Simulation summary

crystal, space group, system, method, result, experimental value
La2IrPt3Ge4, "P-4m2, tetragonal", -, r2SCAN meta-GGA, shortest Pt–Ge bond length 2.50 Å; shortest Ir–Ge bond length 2.54 Å; shortest La–Pt bond length 3.29 Å, -
BaSrBiSbO6, "R3, rhombohedral", CB electrons, r²SCAN with spin–orbit coupling, thermopower at 300 K for a doping level of 1e+18 cm⁻³ -495 μV K⁻¹; thermopower at 300 K for a doping level of 1e+19 cm⁻³ -299 μV K⁻¹; thermopower at 300 K for a doping level of 1e+20 cm⁻³ -126 μV K⁻¹; thermopower at 300 K for a doping level of 1e+21 cm⁻³ -49 μV K⁻¹, -
NiAl (nickel monoaluminide), "P6/mmm, hexagonal", -, MACE-MPA-0 (machine-learned potential), lowest zone-center optical phonon frequency (negative if imaginary) 127.6 cm^-1, -
C9H7NS, "P212121, orthorhombic", -, r²SCAN+rVV10, number of electrons in occupied 3p states per S atom 3.7; mean energy of the filled sulfur 3p states measured from the valence band edge -3.18 eV, -
YNbN2 (11-20) surface, "P63/mmc, hexagonal", slab thickness = 4.7 Å, r2SCAN meta-GGA, vacuum work function 3.13 eV, -
KBiSSe, "Cm, monoclinic", -, DFT (PBEsol), volume 28.1 A^3/atom, -
KAg2SbS4, "I-42m, tetragonal", -, r²SCANh, volume 25.4 A^3/atom, volume 25.01 Å³/atom (diffraction)
FePt3Ni2, "P-1, triclinic", P-1 atomic arrangement, r2SCAN meta-GGA, formation energy per atom -0.18 eV per atom, -
RbCe(SO4)2·H2O, "P21/c, monoclinic", -, r²SCAN+U, magnetization 0.057 T, -
Hg4SSe3, Pmmm, -, DFT (PBEsol), formation energy per atom -0.10 eV per atom, -
CoTeO3 (cobalt(II) tellurite), "Pnma, orthorhombic", -, r²SCAN+U, Co root mean square displacement (1D RMSD) at 0 K 0.043 Å; Te root mean square displacement (1D RMSD) at 0 K 0.032 Å; O root mean square displacement (1D RMSD) at 0 K 0.057 Å, -
FeGe2, I4/mcm, -2.4% uniaxial strain along [001], r2SCAN meta-GGA, computed band-gap energy 0.00 eV, "unstrained FeGe2 (I4/mcm): band gap 0 eV (metallic, no gap)"